Within SCAN, a 2D slab of WSeS (remark: doubtful) is found to have an ionisation energy of 5.42 eV. the tetragonal Pb2SSe (110) surface (P4/mmm) (12.2 Å film) was studied in HSE06@PBE, where its surface ionisation energy equals 4.80 eV. A 2D slab of Al2SeS (two layers, parallel, Se over a hollow) was studied in PW91 (remark: doubtful), where its ionisation energy equals 5.90 eV. Within DFT-PBEsol, the orthorhombic Zn2MgSeTe2 (010) surface (Imm2) (8.6 Å film) is found to have a surface ionisation energy of 5.38 eV. the monoclinic AcBO3 (110) surface (P21/m) was studied in r²SCAN+rVV10, where its surface ionisation energy equals 5.80 eV. Experiment gives MnTe (P63mc) a surface ionisation energy of 5 eV (film, UPS work function plus XPS valence-band maximum). Within r²SCAN+rVV10, the rock-salt MnTe (100) surface (Fm-3m) is found to have a surface ionisation energy of 4.58 eV. A 2D slab of rhombohedral BiSbSTe2 (R3m) (1 layer) was studied in PBE+D3(BJ) (remark: doubtful), where its surface ionisation energy equals 5.78 eV. A 2D slab of GaTe was studied in DFT (LDA), where its ionisation energy equals 5.48 eV. Within DFT (LDA), a (010)-oriented surface of sinoite (Si2N2O) (11.0 Å film) is found to have a surface ionisation energy of 6.81 eV. Within DFT-PBE, the monoclinic In4P2AsSb (010) surface (Cm) (4.4 Å film) is found to have a surface ionisation energy of 5.14 eV. the lonsdaleite Ge (11-20) surface (8.0 Å film, hydrogen-capped) was studied in PBE+rVV10L, where its surface ionisation energy equals 4.66 eV. Within r²SCAN+rVV10, the rhombohedral Cd5O8H6 (0001) surface (R-3m) is found to have a surface ionisation energy of 3.86 eV. Within DFT-r2SCAN, the monoclinic TaYO4 (100) surface (P21) (15.3 Å film) is found to have a surface ionisation energy of 7.03 eV. Within DFT-PBE, the trigonal InSc2N3 (10-10) surface (P-3m1) (14.0 Å film) is found to have a surface ionisation energy of 3.42 eV. A 2D slab of Mg2Br3Cl was studied in HSE06@PBE, where its ionisation energy equals 7.53 eV. A 2D slab of monoclinic PtHfS2Se2 (Pm) (2 layers) was studied in PBE0@PBE (remark: doubtful), where its surface ionisation energy equals 5.96 eV. Within DFT-HSE06, the trigonal SnGe2SeTe2 (11-20) surface (P3m1) (4.1 Å film) is found to have a surface ionisation energy of 4.85 eV. the tetragonal Zr2SrBaO6 (100) surface (I-42m) (11.8 Å film) was studied in DFT-PBE, where its surface ionisation energy equals 5.76 eV. the orthorhombic GaScO3 (100) surface (Pnma) (8.1 Å film) was studied in DFT-PBE, where its surface ionisation energy equals 6.25 eV. A 2D slab of monoclinic Sn3S2Se4 (Cm) (2 layers) was studied in r²SCAN+rVV10 (remark: doubtful), where its surface ionisation energy equals 6.18 eV. Within HSE06@PBE, the monoclinic Ge2Si (100) surface (C2/m) (11.9 Å film, hydrogen-capped) is found to have a surface ionisation energy of 4.67 eV. Within DFT-PBE, the rhombohedral Sn2CGe (11-20) surface (R3m) (4.0 Å film) is found to have a surface ionisation energy of 4.50 eV. A 2D slab of CrOCl was studied in PBE+U, where its ionisation energy equals 6.45 eV. the β-Y2Si2O7 (110) surface (C2/m) (5.4 Å film) was studied in DFT-PBEsol, where its surface ionisation energy equals 6.17 eV. A (001)-oriented film of MgO (about 8 Å thick) was studied in r²SCAN+rVV10, where its ionisation energy equals 5.48 eV. A 2D slab of rhombohedral SbI3 (R-3) (2 layers) was studied in DFT-r2SCAN, where its surface ionisation energy equals 6.25 eV. As measured, SiO2 (amorphous) has a surface ionisation energy of 9.4 eV. Within HSE06@PBE, the α-cristobalite SiO2 (001) surface (5.1 Å film) is found to have a surface ionisation energy of 9.04 eV. Within DFT-PBEsol, a sheet of SnGeTe2 (+2% biaxial strain in its plane) (remark: doubtful) is found to have an ionisation energy of 4.23 eV. the trigonal GaInAsSb (11-20) surface (P3m1) (10.7 Å film) was studied in DFT-PBEsol, where its surface ionisation energy equals 4.82 eV. Within DFT-HSE06, the orthorhombic In3PAsSb (100) surface (Imm2) (8.6 Å film) is found to have a surface ionisation energy of 5.05 eV. Within DFT-r2SCAN, the cubic perovskite PaRbO3 (100) surface is found to have a surface ionisation energy of 4.14 eV. Within DFT-HSE06, a sheet of Ga6Te3SeS2 (remark: doubtful) is found to have an ionisation energy of 5.79 eV.